First-principles data

| Crystal | Symmetry | System | observed | Theory | Remark | Result |
|---|---|---|---|---|---|---|
| InF3 | Pnma | - | InF3 (R-3c): band gap = 8.2 eV | HSE06 hybrid DFT | - | calculated direct band gap 6.42 eV; calculated E_g^SOC 6.42 eV |
| rhombohedral LiPuF₆ | R3̄ | - | - | r2SCAN meta-GGA | - | calculated direct band gap 1.62 eV; calculated E_g^SOC 1.57 eV |
| monoclinic Rb₃LiCe₂S₆ | C2/m | - | - | HSE06 hybrid DFT | - | calculated direct band gap 2.54 eV; calculated E_g^SOC 2.38 eV |
| monoclinic CsAsSe₂ | P2₁/c | - | - | HSE06 hybrid DFT | - | calculated direct band gap 2.35 eV; calculated E_g^SOC 2.31 eV |
| monoclinic K₃Ho₂ScO₆ | C2/m | - | - | HSE06 hybrid DFT | 4f levels left out | calculated direct band gap 5.62 eV |
| rhombohedral Tl₂PbTe₂ | R3̄m | - | - | HSE06+D3 | - | calculated direct band gap 0.84 eV; calculated E_g^SOC 0.05 eV; D_calc 8.81 g cm⁻³; decomposition energy (negative if stable) 36 meV/atom |
| triclinic PbOsF₇ | P1̄ | - | - | HSE06 hybrid DFT | - | calculated direct band gap 3.59 eV |
| orthorhombic LuScO₃ (lutetium scandate) | Ibca | - | - | HSE06 hybrid DFT | - | calculated direct band gap 5.67 eV |
| orthorhombic Cs₂CdGe₃S₈ | P2₁2₁2₁ | lattice parameters and atomic positions from r2SCAN+rVV10 | band gap = 3.38 eV (orthorhombic) | G0W0 from r²SCAN | - | calculated direct band gap 4.10 eV |
| cubic CaPd₃O₄ | Pm3̄n | - | band gap = 0.12 eV (NaPt3O4-type, optical spectroscopy) | HSE06 hybrid DFT | - | calculated direct band gap 0.34 eV |
| rhombohedral Na₂TlInCl₆ | R3 | - | - | HSE06 hybrid DFT | - | calculated direct band gap 4.43 eV; calculated E_g^SOC 4.29 eV; calculated minimum direct band gap with spin-orbit coupling 4.39 eV |
| tetragonal Ba₃Sc₂S₆ | I4/mmm | - | - | GW (G0W0 from r²SCAN) | - | calculated direct band gap 2.43 eV; Z(VBM) 0.76; Z_CBM 0.79; calculated E_g^SOC 2.43 eV; calculated minimum direct band gap with spin-orbit coupling 2.43 eV |